When Ba₂GaSnAs [P2₁/m] (at T = 300 K) is calculated with r2SCAN+rVV10, the lattice thermal conductivity κ_L of an individual 100 nm crystallite along the a axis is 0.69 W/(m K), the b-axis κ_ph within one 100 nm crystallite is 2.1 W/(m K) and the lattice thermal conductivity along the c axis within a single 100 nm grain is 0.85 W/(m K).

We ran r2SCAN+rVV10 on the Ga(010)–Ti-terminated TiB₂(0001) (aluminium diboride structure) interface and found that its work of interfacial separation per unit area is 3.86 J m⁻², its θ_c is 0 ° and its interfacial separation is 2.10 Å.

We ran DFT-r2SCAN on Cr₅FeRh₆ [Immm] and found that its calculated band gap is 0.00 eV.

When Pm3̄m FeCo(110) on a P4/nmm NaMgAs(101) substrate is calculated with r2SCAN+rVV10 (remark: this method failed a lab check: work of separation), the interface separation energy is 1.29 J m⁻².

When AgAu₂Bi [P4/mmm] is calculated with DFT-r2SCAN, the occupation n_6p per Bi atom is 3.3 and the Bi 6p-band center vs. E_F (occupied states) is -3.91 eV.

We ran PET-MAD-S 1.6 (machine-learned potential) on TiSiSb [P4/nmm] and found that its min. optical phonon freq. at Γ (imag. as negative) is 110.1 cm⁻¹.

When La₃Al₅O₁₂ garnet is calculated with an estimate of Ce³⁺'s light (PBEsol ΔSCF and a learned potential's force constants), the Ce(III) luminescence Stokes shift (est.) is 0.30 eV and the predicted full width at half maximum of each of the two Ce³⁺ emission sub-bands at 300 K is 241 meV.

When Ni₃PtAl₄ [P4/mmm] is calculated with DFT-r2SCAN, the real part of the dielectric function at 633 nm is 0.15 and the optical dielectric constant (imaginary part, 633 nm) is 7.0.

When Ag3Ta7O19 [P63/m] is calculated with r2SCAN+rVV10, the theoretical density is 9.05 g/cm3, the formation energy ΔE_cp relative to the most competing phases is 32 meV per atom and the cohesive energy per atom is 6.87 eV per atom.

We ran PET-MAD-S 1.6 (machine-learned potential) on Y₂InGaN₄ [Amm2] and found that its θ_D from the mean sound velocity is 354.7 K.

When ScHfFeRu [P4mm] is calculated with DFT-r2SCAN, the magnetization M is 0.00 μ_B/atom.

When CaPd2 [P63/mmc] is calculated with DFT-r2SCAN, the calculated band gap is 0.00 eV.

We ran r2SCAN+rVV10 on orthorhombic PdS₂ and found that its bulk modulus is 53 GPa.

When YScMn₂Si₂ [P4mm] is calculated with DFT-r2SCAN, the unscreened Drude plasma energy is 1.50 eV, the minimum Drude plasma frequency over polarization directions is 1.41 eV, the lowest plasmon energy ħω_pl is 16.11 eV, the total solar absorptance of an opaque surface is 50 %, the T_vis of a 10 nm film is 28 % and the width of the energy range where the principal components of Re ε differ in sign is 0.00 eV.

We ran DFT-HSE06 on MgZnS₂ (010) [Pnma] (3.7-Å-thick slab) (remark: doubtful: the cells may differ in a second way, such as a distortion that only some of them made, so their differences needn't come from the stated change) and found that its calculated lowest direct band-gap energy E_dir is 4.373 eV.

We ran DFT-r2SCAN on Ca₂Mg₃Cu [P6₃/mmc] and found that its reflectivity (450 nm) is 63 %, its reflectivity (550 nm) is 80 %, its reflectivity (633 nm) is 82 % and its reflectivity (650 nm) is 81 %.

When Ga₅As₂PS₃ [Pmm2] is calculated with DFT-r2SCAN (remark: signs depend on the cell's orientation), the lattice contribution to the linear electro-optic coefficient r51 is 0.14 pm/V, the lattice contribution to the linear electro-optic coefficient r23 is -0.44 pm/V, the lattice contribution to the linear electro-optic coefficient r13 is 0.35 pm/V, the lattice contribution to the linear electro-optic coefficient r42 is -0.45 pm/V and the lattice contribution to the linear electro-optic coefficient r33 is -0.01 pm/V.

We ran r2SCAN+rVV10 on PdNbI6 [C2/m] and found that its electron effective mass m* is 0.97 m_e.

When La₂Au₂In₃ [C2/m] is calculated with DFT-r2SCAN, the volume-normalised absorption cross-section of a small spherical particle in water over 400–700 nm is 19 μm²/μm³ and the volume-normalised absorption cross-section of a small spherical particle in water over 700–1350 nm is 5.2 μm²/μm³.

When T′-La₂CuO₄ [I4/mmm] ((100) plane strained biaxially by -2.25%) is calculated with WC, the density of states within about 0.2 eV of the Fermi energy is 0.189 states/eV per atom.

When Mn₄CuAl₅ [P4/mmm] is calculated with DFT-r2SCAN, the fractional change in magnetic moment per fractional change in volume is 1.04 and the incompressibility K is 104 GPa.

We ran DFT-r2SCAN on MgSe₂O₅ [Pbcn] and found that its stiffness matrix element C44 is 36.0 GPa, its stiffness matrix element C55 is 55.6 GPa and its stiffness matrix element C66 is 40.6 GPa.

When SrNbNO₂ [Ima2] is calculated with DD-RSH-CAM+SOC, the calculated lowest direct band-gap energy E_dir is 3.341 eV. When SrNbNO2 (perovskite, I4/mcm) is measured, the band gap is 1.8 eV (powder, UV-vis diffuse reflectance spectroscopy).

We ran DFT-r2SCAN on Hf4VO8 [Pmmn] and found that its theoretical density is 9.33 g/cm3, its formation energy ΔE_cp relative to the most competing phases is 160 meV per atom, its cohesive energy per atom is 7.41 eV per atom and its total density of states (TDOS) at E_F is 0.02 per eV per atom.